First-principles data

HSE06 hybrid DFT run on rocksalt CdS, -4.5% (110) biaxial strain, out-of-plane dimension fixed finished: theoretical bandgap = 1.0 eV; vs experiment: unstrained CdS (P63mc): band gap = 2.58 eV (at 1.3 K)
r2SCAN meta-GGA run on Zr2AuIn2 (I41/amd) finished: atomic volume = 23 Å³/atom